DFT-r2SCAN predicts that the lithium scandium zinc silicide LiScZn₂Si₂ (P3̄m1) has an enthalpy of formation of -0.39 eV atom⁻¹.
DFT-r2SCAN predicts that the lithium chloride LiCl₃ (Pnma) has an enthalpy of formation of -1.02 eV atom⁻¹.
r2SCAN+D3(BJ) gives the silver gallium oxide AgGaO₂ (P4/mmm) an enthalpy of formation of -0.85 eV atom⁻¹.
Measurements on NbSn0.3333 (alloy, Pm-3n) find a formation enthalpy of -21.59 kJ/mol (298 K, Knudsen effusion mass spectrometry at high temperature). DFT-PBEsol predicts that A15 Nb₃Sn has an enthalpy of formation of -0.21 eV atom⁻¹.
DFT-PBE predicts that (H3O)Cl (R3m) has an enthalpy of formation of -0.90 eV atom⁻¹.
DFT-r2SCAN predicts that the lutetium thallium carbide Lu₃TlC (Pm3̄m) has an enthalpy of formation of -0.65 eV atom⁻¹.
DFT-r2SCAN gives the Ca-Bi compound Ca₂Bi (I4/mmm) an enthalpy of formation of -0.93 eV atom⁻¹.
DFT-r2SCAN gives the Li-Ti-Mo compound LiTi₂Mo (Fm3̄m) an enthalpy of formation of 0.14 eV atom⁻¹.
DFT-PBEsol gives Pb₃Si₃WO₁₂ (R3) an enthalpy of formation of -2.21 eV atom⁻¹.
r2SCAN+rVV10 predicts that Zr₂SiSb₃ (P4/nmm) has an enthalpy of formation of -0.57 eV atom⁻¹.
DFT-r2SCAN gives the cesium sodium lithium chloride CsNaLi₃Cl₅ (Amm2) an enthalpy of formation of -2.08 eV atom⁻¹.
DFT (LDA) gives Ta2VN3 (P3) (remark: doubtful: it includes the strain energy of another functional's geometry) an enthalpy of formation of -1.47 eV atom⁻¹.
DFT-r2SCAN gives CuBe₂BS₄ (P4̄2₁m) an enthalpy of formation of -0.83 eV atom⁻¹.
r2SCAN+rVV10 predicts that the silver vanadium chloride AgVCl₆ (C2/c) has an enthalpy of formation of -1.11 eV atom⁻¹.
r2SCAN+rVV10 gives BaCuSF (P4/nmm) an enthalpy of formation of -2.31 eV atom⁻¹.
DFT-HSE06 predicts that the nickel manganese sulfide NiMnS₂ (Cm) has an enthalpy of formation of -0.89 eV atom⁻¹.